CuAuSe₃S [P2₁/m]
functional: r2SCAN+SOC
valence-band spin splitting Δv: 0.00 meV
spin-splitting parameter α of the valence band: 0.00 eV Å
conduction-band spin splitting: 0.00 meV
spin-splitting parameter α of the conduction band: 0.00 eV Å

Y₂BeO₄ [Fddd]
functional: DFT (r2SCAN)
rigidity modulus: 59 GPa
elastic modulus (E): 157 GPa

FeAs₂O₆ [C2/m]
functional: r2SCAN+U
magnetic moment per atom: 0.0 μB/atom

half-Heusler ZrNiSn [F-43m]
functional: PET-OMATPES (a learned potential that was trained on r2SCAN), at its own relaxed structure and not DFT's
average volume per atom: 19 Å^3/atom
experimental value: volume 18.91 Å³/atom (diffraction)

BaGa(BO3)F2 [P63/m]
functional: DFT (r2SCAN)
formation energy per atom: -3.1 eV/atom

Ba₂AgGa₄Al₃ [P4̄m2]
functional: DFT (r2SCAN)
formation energy per atom: -0.4 eV/atom

ScPdPtSn [F4̄3m]
functional: DFT (r2SCAN)
average volume per atom: 18 Å^3/atom

CrFeIr₆ [P4/mmm]
functional: DFT (r2SCAN)
mean Cr Bader volume: 8.7 Å3
mean Fe Bader volume: 9.1 Å3
mean Ir Bader volume: 15.4 Å3

crystalline MoTaN2 on amorphous HfO2 with 4.5 O/nm² between them
functional: r2SCAN with HSE06 band edges
remark: a learned potential made the glass; doubtful
p-type Schottky barrier height: 3.473 eV

La₃Au₂In₄ [C2/m]
functional: DFT (r2SCAN)
ε1 at 633 nm: 0.78
optical dielectric constant (imaginary part, 633 nm): 23

CaAg2F8 [I422]
functional: DFT (r2SCAN)
energy above the convex hull: 6 meV per atom
cohesion energy: 3.39 eV/atom
mass per unit volume: 4.24 g/cc

TiNbO₄ [P1̄]
functional: r2SCAN+U
AFM ordering temperature (TN): 9.5 K
TMF: 77 K
Curie–Weiss temperature: -62 K
magnon bandwidth W: 25 meV
maximum magnon velocity: 9.6 km s⁻¹
slowest magnon speed: 2.3 km s⁻¹

ScTa₂Mn₉ [R3̄m]
functional: DFT (r2SCAN)
Fermi-level density of states: 0.64 per eV per atom

Fe₂Li₆CuAg [Cm], on the lattice of Fe2Pd6CuAg
functional: DFT (PBEsol)
DOS near EF (about ±0.2 eV): 0.513 states/eV per atom
spin polarization near the Fermi level: -10.30 %
largest local magnetic moment (spin contribution): 2.337 μ_B

Ba₂Y₂O₅ [C2/m], -3% uniaxial strain along [100]
functional: DFT (r2SCAN)
first-shell Ba bond distance (max.): 2.922 Å
mean lateral strain ε_lat: 0.896 %

CaNi₂RuO₆ [R3]
functional: hybrid DFT (HSE06)
calculated minimum direct energy gap: 1.88 eV